Computed values

chalcopyrite AGS was studied in r²SCAN+rVV10, where its atomic volume equals 21.2 Å³ per atom. Experiment gives AgGaS2 (I-42d) a volume of 21.30 Å³/atom (diffraction).

Within DFT-PBEsol, ZrCuAl in Imma is found to have a heat of formation of -0.42 eV atom⁻¹.

Sc6TeO12 in R-3 was studied in DFT (r2SCAN), where its elastic stiffness C11 equals 279 GPa, its elastic stiffness C12 equals 137 GPa, its elastic stiffness C13 equals 115 GPa, its elastic stiffness C33 equals 312 GPa, its elastic stiffness C44 equals 103 GPa and its elastic stiffness C14 equals -19.0 GPa.

Within r²SCAN+rVV10, Bi₂ZnMg₂ in Ibam (at 300 K) is found to have a frequency ω at which the normalized cumulative κL of 100 nm grains reaches 50% of 29 1/cm and a frequency ω at which the normalized cumulative κL of 100 nm grains reaches 90% of 61 1/cm.

Within r²SCAN+rVV10, Tl₄Sb₂S₅ in Cm is found to have an electron effective mass at 2° from [101̄] of 0.31 m0, an electron effective mass at 4° from [101] of 0.75 m0 and an electron effective mass along b of 1.5 m0.

K₄Ru(NO₂)₆ (potassium hexanitroruthenate(II)) in R3̄ was studied in DFT (r2SCAN), where its valence-band hole effective mass within the ab plane equals 43 m0.

Within DFT (r2SCAN), Sr2GaNbO6 in C2/m (at 300 K) is found to have a phonon frequency at which cumulative κ_lat reaches 50% of the total of 121 1/cm and a phonon frequency at which cumulative κ_lat reaches 90% of the total of 344 1/cm.

Within DFT (r2SCAN), BiLaO₃ in Pnma (at 600 K) is found to have a third- to second-order force ratio F3/F2 in percent at classical thermal displacements of 26, a 100 × τ_4ph⁻¹/τ_total⁻¹ for heat-carrying modes of 14 and a percentage of lattice thermal conductivity from wave-like tunnelling of 28.